Computed values

Formula  Space group  Case  Method  Remark  Result  observed
In1 Ta3  Pm-3n  neutral antisite tantalum on the indium sublattice (Ta_In), 32-atom host supercell, Ta-rich regime  HSE06  doubtful: it includes the strain energy of another functional's geometry  E_f -1.15 eV  -
cubic perovskite TlMnCl3  -  -  r²SCAN  -  elastic tensor component C33 67.6 GPa; elastic tensor component C44 18.0 GPa; elastic tensor component C66 18.0 GPa  -
Ba1 Cu2 S4 Sn1  P3121  300 K  r²SCAN  -  frequency ω at which the normalized cumulative κ_L reaches 50% 31 cm⁻¹; frequency ω at which the normalized cumulative κ_L reaches 90% 56 cm⁻¹  -
O4 Se1 Sr1  P21/c  hydrogen interstitial (H_i)  r2SCAN with HSE06 band edges  -  trap level E_t − E_v (+1/0) 3.39 eV; trap depth E_c − E_t (+1/0) 2.57 eV; trap level E_t − E_v (0/−1) 3.46 eV; trap depth E_c − E_t (0/−1) 2.50 eV  -
As1 Be1 P1 Si1  I212121  carbon-for-phosphorus substitution (C_P)  HSE06  -  trap level E_t − E_v (0/−1) 0.07 eV; trap depth E_c − E_t (0/−1) 1.46 eV  -
PdCuSi  P4/nmm  -  r²SCAN  -  intensity reflection coefficient at 450 nm 50 %; intensity reflection coefficient at 550 nm 51 %; intensity reflection coefficient at 633 nm 63 %; intensity reflection coefficient at 650 nm 64 %  -
C11H19NO8  P21  -  r2SCAN+rVV10  -  N-site V_zz 0.53 ×10²¹ V/m²; nitrogen electric field gradient (EFG) asymmetry parameter 0.19; abs(C_Q) for N 0.261 MHz; maximum nitrogen nuclear quadrupole resonance (NQR) frequency 0.208 MHz  -
Cd1 Te1  -  iodine-for-tellurium substitution (I_Te), defect formation energy minimized over growth conditions  r2SCAN+rVV10 with HSE06 band edges  further charges may be stable  E_form at the VBM (q = +1) -0.72 eV; E_form at the VBM (q = 0) 0.84 eV  -
La2 Mn1 Rh2  Immm  -  PET-OMat-S (machine-learned potential)  -  bulk modulus B_0 71 GPa  -
tetragonal SrTiO3  I4/mcm  +3.6% shear strain between [110] and [001]  r²SCAN  -  theoretical band gap 2.25 eV  unstrained SrTiO3 (perovskite, I4/mcm): band gap 3.26 eV (single crystal, 3 K, optical absorption)
Au1 Ba6 Ni1 Pd2  R3  -  r²SCAN  -  bulk modulus B_0 20 GPa  -
Ag2 P1 S4 Sb1  Cm  -  r²SCAN  -  number of electrons in occupied 3p states per S atom 4.6; sulfur 3p band centre (filled states only, valence band top at zero) -3.19 eV  -
bowieite (Rh2S3)  -  hole carriers  r2SCAN with spin–orbit coupling  The undoped crystal's own electrons and holes change the coefficient by 10 μV/K or more up to 10¹⁹ per cm³ at 600 K and up to 10²⁰ at 900 K, and the second set's often at heavier doping and lower temperature too. Those values hang on the gap, and on giving electrons and holes the same relaxation time. r2SCAN usually makes a gap too narrow  thermoelectric power at 300 K and a carrier density of 1e+18 cm⁻³ 466 μV K⁻¹; thermoelectric power at 300 K and a carrier density of 1e+19 cm⁻³ 272 μV K⁻¹; thermoelectric power at 300 K and a carrier density of 1e+20 cm⁻³ 110 μV K⁻¹; thermoelectric power at 300 K and a carrier density of 1e+21 cm⁻³ 73 μV K⁻¹  -
Ag1 Be1 F4 Tl1  P21/m  -  r2SCAN with spin–orbit coupling  -  valence-band spin splitting Δ_v 0.00 meV; linear spin-splitting coefficient for holes 0.00 eV Å; conduction-band spin splitting Δ_c 0.00 meV; conduction-band spin-splitting coefficient α 0.00 eV Å  -
Fe1 La2 O6 Zn1  R-3  titanium-for-lanthanum substitution (Ti_La), site fraction 1/8  r²SCAN  doubtful: the cells may differ in a second way, such as a distortion that only some of them made, so their differences needn't come from the stated change  substitutional energy 1.64 eV  -
CsNaGe2  P21/c  -  HSE06  -  theoretical minimum direct energy gap 1.55 eV; theoretical band-gap energy (incl. SOC) 1.55 eV  -